Simulation summary

* LuCuAl [P-62m]: DFT (r2SCAN) V/N 17.9 Å3/atom
* trigonal Ni2Ga3 [P-3m1, No. 164]: DFT (PBEsol) V/N 13.5 Å3/atom [experiment: volume = 13.89 Å³/atom (diffraction)]
* γ-molybdenum monocarbide, uniaxial strain ε = -0.75% along [11-20]: PET-OMat-S (machine-learned potential) V/N 10.3 Å3/atom
* hexagonal Hf3Mo3AlAs2 [P-62m, No. 189]: DFT (r2SCAN) V/N 17.0 Å3/atom
* rhombohedral Cs2Ca(SeO3)2 [R-3m, No. 166]: r2SCAN+rVV10 V/N 18.8 Å3/atom
* hexagonal CaMn2As2 [P63/mmc, No. 194]: DFT (r2SCAN) V/N 21.6 Å3/atom
* rhombohedral K3Cr4O8 [R-3m, No. 166]: DFT (PBE) V/N 12.8 Å3/atom
* rhombohedral PdCu4Zn2Sn [R3m, No. 160]: DFT (r2SCAN) V/N 13.7 Å3/atom
* diamond (carbon), +1.6% (001) biaxial strain: RPBE V/N 5.9 Å3/atom [experiment: unstrained C (Fd-3m): volume = 5.67 Å³/atom (303 K, diffraction)]
* β-K2SO4-type cesium selenate: r2SCAN+rVV10 V/N 21.1 Å3/atom [experiment: volume = 21.71 Å³/atom (diffraction)]
* trigonal Hf2TiC3 [P-3m1, No. 164]: PET-MAD-S 1.6 (machine-learned potential) V/N 11.8 Å3/atom
* monoclinic Li2GeAs2 [C2/c, No. 15]: DFT (r2SCAN) V/N 20.9 Å3/atom
* rhombohedral PdZnF6 [R-3, No. 148]: DFT (PBEsol) V/N 12.2 Å3/atom [experiment: volume = 12.10 Å³/atom (diffraction)]
* Cr2MnN [C2221]: DFT (r2SCAN) V/N 11.7 Å3/atom
* InBNP [P3m1]: DFT (PBE) V/N 14.1 Å3/atom
* hexagonal LuCuO2 [P63/mmc, No. 194]: DFT (r2SCAN) V/N 14.5 Å3/atom
* trigonal CaRuBeH6 [P3m1, No. 156]: DFT (r2SCAN) V/N 10.5 Å3/atom
* orthorhombic LaRu2IrBe2 [Cmmm, No. 65]: DFT (r2SCAN) V/N 15.1 Å3/atom
* MgTa3C4 [Pm-3m]: DFT (r2SCAN) V/N 11.0 Å3/atom
* tetragonal NaTcO4 (sodium pertechnetate) [P4/nbm, No. 125]: DFT (r2SCAN) V/N 16.5 Å3/atom
* cristobalite-type boron phosphate: PET-OMat-S (machine-learned potential) V/N 11.0 Å3/atom [experiment: volume = 10.38 Å³/atom (diffraction)]
* tetragonal Sr2ZnP2 [I4/mmm, No. 139]: DFT (r2SCAN) V/N 29.7 Å3/atom
* tetragonal Ba2FeO3Br [P4/nmm, No. 129]: r2SCAN+U+rVV10 V/N 18.6 Å3/atom
* CaAu2Ge2 [P4/nmm]: DFT (LDA) V/N 19.6 Å3/atom [experiment: CaAu2Ge2 (I4/mmm): volume = 20.08 Å³/atom (diffraction)]
* TaVOs4Ga2 [P4/mmm]: DFT (PBE) V/N 14.6 Å3/atom
* half-Heusler TiIrSb: PET-OMAD-S (machine-learned potential) V/N 19.1 Å3/atom
* hexagonal LuAuGe [P63mc, No. 186], +1.5% (0001) biaxial strain: DFT (r2SCAN) V/N 20.3 Å3/atom [experiment: unstrained LuAuGe (P63mc): volume = 19.68 Å³/atom (diffraction)]
* rhombohedral BeZnSe2 [R3m, No. 160], +1% (0001) biaxial strain: WC V/N 19.9 Å3/atom
* rhombohedral B2AsSb [R3m, No. 160], at p = 2 GPa: PET-OMat-S (machine-learned potential) V/N 15.9 Å3/atom
* hexagonal InSb (indium(III) antimonide) [P-6m2, No. 187]: DFT (LDA) V/N 25.2 Å3/atom [experiment: InSb (F-43m): volume = 33.98 Å³/atom (diffraction)]
* trigonal CdZn2S2Te [P3m1, No. 156]: PET-OMAD-S (machine-learned potential) V/N 23.9 Å3/atom
* o'-phosphorus(V) oxide: DFT (r2SCAN) V/N 11.7 Å3/atom [experiment: volume = 11.50 Å³/atom (233 K, diffraction)]